According to HSE06, AgTe₂I (#4) has a calculated smallest direct band-gap energy Eg,dir of 1.90 eV. According to r2SCAN, NaAcTcO4 (Aem2) has a ρ_calc of 7.03 g cm⁻³, an energy relative to competing phases of 42 meV per atom and a cohesive energy (E_coh) of 5.62 eV/atom. According to r2SCAN+rVV10, for the best-conducting or the mean polarisation, RbTh2Se6 (Immm) has a photon energy at which the interband ε2 reaches 1 for the best-conducting or the mean polarization of 1.53 eV and a lowest plasmon energy for the electric field along the most conductive direction or averaged over directions of 14.02 eV. According to r2SCAN, InB₃N₄ (#215) has a calculated electronic band gap of 3.9 eV. According to r2SCAN+rVV10, NaGaBr₂Cl₂ (#63) has an atomic volume of 30 Å^3/atom. At the r2SCAN level, cristobalite-like GeSe₂ (#122) shows an average electron effective mass of 0.72 mₑ. According to r2SCAN, B2 RhIn has an atomic volume of 16 Å^3/atom. As measured, RhIn (Pm-3m) has a volume of 16.32 Å³/atom (diffraction). At the PET-OMat-S (machine-learned potential) level, B32 NaIn shows an atomic volume of 26 Å^3/atom. Experimentally, NaIn (Fd-3m) has a volume of 24.63 Å³/atom (diffraction). According to r2SCAN, Mo₂NiRuP₂ (#189) has a ρ_calc of 8.90 g cm⁻³, an energy relative to competing phases of 12 meV per atom, a cohesive energy (E_coh) of 5.39 eV/atom and a DOS at the Fermi level of 0.66 per eV per atom. According to HSE06, Li₂MgZnN₂ (#160) has a calculated electronic band gap of 2.7 eV. At the HSE06 level, rock-salt ScN (#225) shows a calculated Eg (direct) of 1.996 eV. In the lab, it shows a smallest direct gap of 2.1 eV (rock-salt). At the SevenNet-0 (machine-learned potential) level, HfWN2 (P-6m2) shows a min. optical phonon freq. at Γ (imag. as negative) of 78.00 cm-1. At the HSE06 level, K₂HgSnTe₄ (#121) shows a calculated electronic band gap of 1.2 eV. According to r2SCAN, NaCl-type SnAs has an atomic volume of 24 Å^3/atom. According to PBE, HfPbO₄ (#115) (at the lattice parameters of HfZrO₄) (remark: doubtful) has a static dielectric constant κ of 45. At the PBEsol level, Pd₃HgPbS₂ (#166) shows a ΔHf of -0.4 eV/atom.